formula	symmetry	system	method	remark	result	measured
Ga2AlAsTe3	Cm	-	r²SCAN+rVV10	-	elastic constant (C44) 31.1 GPa; elastic constant (C55) 26.2 GPa; elastic constant (C66) 18.0 GPa; elastic constant (C15) -3.2 GPa; elastic constant (C25) 5.5 GPa; elastic constant (C35) -10.7 GPa	-
zinc-blende strontium oxide	-	-	r²SCAN	-	formation energy -2.80 eV per atom	SrO (Fm-3m): formation enthalpy = -592 kJ/mol (298 K, Kubaschewski thermochemical tables)
Cd2BeZnS3Se	Pm	-	PBEsol	-	formation energy -0.70 eV per atom	-
graţianite (Bi2MnS4)	-	-	r²SCAN	-	electron density of states mass 0.75 m_e; effective density of conduction states at 300 K 1.6e+19 per cm³; distance to the next conduction band of its spin 0.08 eV; hole mass 0.82 m_e; hole density of states mass 1.0 m_e; effective density of valence states at 300 K 2.5e+19 per cm³	-
LaAgCdAs2	P3m1	-	HSE06	-	formation energy -0.85 eV per atom	-
cadmium diphosphide (CdP2)	Pna21	-	HSE06	-	volume 23.5 Å³ per atom	volume = 23.07 Å³/atom (diffraction)
P-3m1 Ba5Nb4O15(0001) deposited on P63/mmc MgMoN2(0001)	-	-	r²SCAN+rVV10	-	work of separation 2.69 J/m²; shortest distance across 1.99 Å	-
Pa2GaAs	Cmcm	-	HSE06	-	calculated band gap 0.00 eV	-
P21/m Pt6Si5(001) on I41/amd NbBO4(100)	-	-	r²SCAN+rVV10	-	shortest distance across 1.70 Å; interface dipole 0.0760 eV	-
ordered Mg0.2Cd0.8Se	I-4	cadmium vacancy, at the allowed chemical potentials that minimize its formation energy	r²SCAN+rVV10 with HSE06 band edges	-	formation energy with Fermi level in mid gap 1.93 eV	-
ordered W0.75Mo0.25	Cmcm	-	r²SCAN	-	nearest neighbours (W–Mo) 2.74 Å; nearest neighbours (W–W) 2.74 Å	-
Ba3TiO5	I4/mcm	-	HSE06	-	calculated band gap 4.17 eV	-
YNiB	P21/c	treated as non-magnetic	r²SCAN	-	density 5.89 g/cm³; cohesive energy 5.48 eV/atom; states at Fermi level 0.429 per eV per atom	-
Hf2Rh3Pt3	Pmmm	-	r²SCAN	-	wavelength (dip in reflectance) 560 nm; reflectance (dip in reflectance) 46 %	-
SrPd2GaSn	P4/nmm	-	r²SCAN	-	states at the Fermi level per eV per atom of its element (Sr 4d) 0.54; states at the Fermi level per eV per atom of its element (Pd 4d) 0.26; states at the Fermi level per eV per atom of its element (Ga 4s) 0.043; states at the Fermi level per eV per atom of its element (Ga 4p) 0.73; states at the Fermi level per eV per atom of its element (Sn 5s) 0.067; states at the Fermi level per eV per atom of its element (Sn 5p) 0.62	-
tetrataenite (FeNi)	-	-	r²SCAN	-	wavelength (dip in reflectance) 410 nm; reflectance (dip in reflectance) 52 %	-
Zr4NbAl3	P4/mmm	-	r²SCAN	-	field gradient Vzz (Zr) -2.83 ×10²¹ V/m²; field gradient's asymmetry (Zr) 0.54; quadrupole coupling size (Zr) 12.0 MHz; highest NQR line (Zr) 3.43 MHz; field gradient Vzz (Nb) 7.02 ×10²¹ V/m²; field gradient's asymmetry (Nb) 0.00	-
CoPt3	Pm-3m	-	revPBE+D3	-	isotropic shear modulus 113 GPa; isotropic Young's modulus 297 GPa; isotropic Poisson's ratio 0.314; elastic constant C11 374 GPa; elastic constant C12 211 GPa; elastic constant C13 211 GPa	C11 = 297 GPa (L12 ordered (Cu3Au type), single crystal, 300 K, inelastic neutron scattering)
La2Cu2O5	P42/m	T = 300 K	r²SCAN	-	lattice thermal conductivity (a) 6.5 W/(m K); lattice thermal conductivity (b) 6.5 W/(m K); lattice thermal conductivity (c) 7.1 W/(m K)	-
Ta2WTi	Fm-3m	-	MS2	-	density of states within about 0.2 eV of the Fermi level 1.426 states/eV per atom; mean Fermi velocity 4.684 10⁵ m/s	-
RbTaSBr4	C2	-	r²SCAN+rVV10	-	elastic constant (C11) 23.1 GPa; elastic constant (C12) 10.9 GPa; elastic constant (C13) 7.5 GPa; elastic constant (C22) 17.1 GPa; elastic constant (C23) 13.5 GPa; elastic constant (C33) 36.5 GPa	-
ordered Sr0.5Ca0.5Mg2	F-43m	-	r²SCAN	-	reflectance (450 nm) 50 %; reflectance (550 nm) 79 %; reflectance (633 nm) 84 %; reflectance (650 nm) 84 %	-
ordered ZnTe0.25Se0.75	R3m	interstitial selenium, at the allowed chemical potentials that minimize its formation energy	r²SCAN+rVV10 with HSE06 band edges	further charges may be stable	formation energy with Fermi level in mid gap 2.72 eV	-
R-3m Sr2NI(0001) grown on I4/mmm Ba2HfS4(110)	-	-	r²SCAN+rVV10 with HSE06 band edges	-	valence offset (film less substrate) 0.62 eV; conduction offset (film less substrate) 1.79 eV	-